Calculated properties

Calculations on Cu6 Mn1 S8 Ta1 (F-43m, No. 216) with Boltzmann equation in r2SCAN (remark: without scattering by spins) yield a ratio of the best direction's lattice thermal conductivity to the worst's at 300 K by the Boltzmann equation in r2SCAN of 1.00, a lattice thermal conductivity in its worst direction at 300 K by the Boltzmann equation in r2SCAN of 5.27 W/(m K) and a mean lattice thermal conductivity in r2SCAN at 300 K of 5.27 W/(m K).

Calculations on Mg2HgTe3 (Cc) with Boltzmann equation in r2SCAN+rVV10 yield a ratio of the best direction's lattice thermal conductivity to the worst's at 300 K by the Boltzmann equation in r2SCAN of 1.21, a lattice thermal conductivity in its worst direction at 300 K by the Boltzmann equation in r2SCAN of 1.06 W/(m K), a mean width of the phonons, as a share of their frequency, at 300 K by the Boltzmann equation in r2SCAN of 2.86 % and a mean lattice thermal conductivity at 300 K by the Boltzmann equation in r2SCAN of 1.18 W/(m K).

Calculations on Cd2 P1 Sb3 Sn2 (C2, No. 5) with Boltzmann equation in r2SCAN+rVV10 (remark: without scattering by electrons) yield a ratio of the best direction's lattice thermal conductivity to the worst's at 300 K by the Boltzmann equation in r2SCAN of 1.04, a lattice thermal conductivity in its worst direction at 300 K by the Boltzmann equation in r2SCAN of 4.32 W/(m K) and a mean lattice thermal conductivity at 300 K by the Boltzmann equation in r2SCAN of 4.39 W/(m K).

Calculations on Cd1 Te2 Zn1 (I-42d, No. 122) with Boltzmann equation in r2SCAN yield a ratio of the best direction's lattice thermal conductivity to the worst's at 300 K by the Boltzmann equation in r2SCAN of 1.09, a lattice thermal conductivity in its worst direction at 300 K by the Boltzmann equation in r2SCAN of 5.20 W/(m K), a mean width of the phonons, as a share of their frequency, in r2SCAN at 300 K of 1.4 % and a mean lattice thermal conductivity at 300 K by the Boltzmann equation in r2SCAN of 5.51 W/(m K). In the lab, Cd0.5Zn0.5Te (alloy, F-43m) shows a thermal conductivity of 2.473 W/(m K) (295 K, photopyroelectric diffusivity and effusivity).

Calculations on Cu1 Hg1 In1 Te3 (C222₁, No. 20) with Boltzmann equation in r2SCAN (remark: without scattering by electrons) yield a ratio of the best direction's lattice thermal conductivity to the worst's at 300 K by the Boltzmann equation in r2SCAN of 1.67, a lattice thermal conductivity in its worst direction at 300 K by the Boltzmann equation in r2SCAN of 1.09 W/(m K) and a mean lattice thermal conductivity at 300 K by the Boltzmann equation in r2SCAN of 1.55 W/(m K).